DFT results

When CrBr3 (rhombohedral layered, ambient-pressure phase, R-3) is measured, the bulk modulus is 23 GPa (300 K, high-pressure X-ray powder diffraction). We ran r²SCAN+U+rVV10 on hexagonal chromium(III) bromide (CrBr3) (space group P6_3/mcm, no. 193) and found that its bulk modulus is 15 GPa. We ran PBEsol on orthorhombic InGa2Sb3 (space group Imm2, no. 44) and found that its lattice constant a is 4.417 Å, its lattice constant b is 13.25 Å, its lattice constant c is 6.251 Å, its density is 5.624 g/cm³ and its mean distance to the nearest neighbour is 2.673 Å. When tetragonal Y2AuCu3 (space group P4mm, no. 99) is calculated with PBEsol, the bulk modulus is 98 GPa. We ran r2SCAN on tetragonal TiVPt2 (space group P4/mmm, no. 123) and found that its energy above hull is 49 meV/atom, its cohesive energy is 5.97 eV/atom, its density is 13.69 g/cm³, its formation energy with spin-orbit coupling is -0.790 eV/atom and its cohesive energy with spin-orbit coupling is 5.68 eV/atom.